DFT results

We ran GFN1-xTB (tight binding) on osbornite (titanium mononitride) (-1.5% (110) biaxial strain) and found that its wavenumber of the lowest-lying optical phonon at the Brillouin zone centre (negative if imaginary) is 283.5 cm⁻¹.
We ran DFT-PBE on CuZnO2 (space group P-4m2) and found that its wavenumber of the lowest-lying optical phonon at the Brillouin zone centre (negative if imaginary) is 72.71 cm⁻¹.
When hexagonal indium(III) nitride is calculated with PBE+D3(BJ), the wavenumber of the lowest-lying optical phonon at the Brillouin zone centre (negative if imaginary) is 77.91 cm⁻¹.
We ran MACE-MPA-0 (machine-learned potential) on Ce2CuS4 (space group I4/mmm) and found that its wavenumber of the lowest-lying optical phonon at the Brillouin zone centre (negative if imaginary) is -121.2 cm⁻¹.
We ran PET-OMAD-S (machine-learned potential) on gamma-titanium monoaluminide (space group P4/mmm) (+1.5% (001) biaxial strain) and found that its wavenumber of the lowest-lying optical phonon at the Brillouin zone centre (negative if imaginary) is 271.7 cm⁻¹.
Measurements on ScAuSn (F-43m) at ambient pressure find a thermal conductivity of 11 W/(m K) (polycrystal, 295 K, less the electrons' part, flash diffusivity with Dulong-Petit heat capacity). When MgAgAs-type ScAuSn (at 1.5 GPa) is calculated with DFT-PBEsol, the wavenumber of the lowest-lying optical phonon at the Brillouin zone centre (negative if imaginary) is 157.3 cm⁻¹, the κl,avg (300 K) is 12.35 W m⁻¹ K⁻¹ and the Tr(κL)/3 at 300 K with zero isotopic mass variance is 12.48 W m⁻¹ K⁻¹.
We ran PET-OMat-S (machine-learned potential) on D022 niobium trialuminide (space group I4/mmm) (shear strain of +0.75% between the [110] and [001] directions) and found that its wavenumber of the lowest-lying optical phonon at the Brillouin zone centre (negative if imaginary) is 175.4 cm⁻¹.
When Li2CGe (space group P63/mmc) is calculated with AM05, the wavenumber of the lowest-lying optical phonon at the Brillouin zone centre (negative if imaginary) is 31.79 cm⁻¹.
When In2BP2As (space group I-4m2) is calculated with DFT-PBEsol, the wavenumber of the lowest-lying optical phonon at the Brillouin zone centre (negative if imaginary) is 41.90 cm⁻¹.
When copper indium selenide (CuInSe2) (space group R-3m) is calculated with DFT-PBE, the wavenumber of the lowest-lying optical phonon at the Brillouin zone centre (negative if imaginary) is 51.21 cm⁻¹.
When calcium acetylide (CaC2) (space group I4/mmm) ((100) in-plane biaxial strain of +2.4%, no out-of-plane cell relaxation) is calculated with DFT-r2SCAN, the wavenumber of the lowest-lying optical phonon at the Brillouin zone centre (negative if imaginary) is 221.0 cm⁻¹.
When strontium digallide (SrGa2) (space group P6/mmm) (-3% strain applied along the [1-100] axis) is calculated with DFT-r2SCAN, the wavenumber of the lowest-lying optical phonon at the Brillouin zone centre (negative if imaginary) is 72.81 cm⁻¹.
We ran DFT-r2SCAN on W2CSi (space group P-6m2) and found that its wavenumber of the lowest-lying optical phonon at the Brillouin zone centre (negative if imaginary) is 145.8 cm⁻¹, its phonon contribution to the basal-plane electrical resistivity at 300 K is 29.16 uOhm cm, its e-ph resistivity at 300 K (I ∥ c) is 12.15 uOhm cm, its electron-phonon coupling constant λ is 0.328 and its electron mean free path (EMFP) at 300 K is 8.368 nm.
When 3R-MoSSe (uniaxially strained by +2% along [11-20], zero transverse strain) is calculated with PBE+D3(BJ), the wavenumber of the lowest-lying optical phonon at the Brillouin zone centre (negative if imaginary) is 203.5 cm⁻¹.
In experiments on unstrained TaC (Fm-3m), the electron–phonon coupling constant is 0.62. In experiments on unstrained TaC (cubic (A1), Fm-3m), the resistivity is 25 μΩ cm. In experiments on unstrained TaC (fcc, Fm-3m), the resistivity is 30 μΩ cm (pyrolytic deposit). When rock-salt tantalum monocarbide ((001) in-plane biaxial strain of +1%, no out-of-plane cell relaxation) is calculated with DFT-PBEsol, the wavenumber of the lowest-lying optical phonon at the Brillouin zone centre (negative if imaginary) is 530.0 cm⁻¹, the phonon contribution to the basal-plane electrical resistivity at 300 K is 17.85 uOhm cm, the e-ph resistivity at 300 K (I ∥ c) is 15.47 uOhm cm, the electron-phonon coupling constant λ is 0.824 and the electron mean free path (EMFP) at 300 K is 4.251 nm.
When NbMo3 (space group P2/m) is calculated with SevenNet-l3i5 (machine-learned potential), the wavenumber of the lowest-lying optical phonon at the Brillouin zone centre (negative if imaginary) is 120.0 cm⁻¹.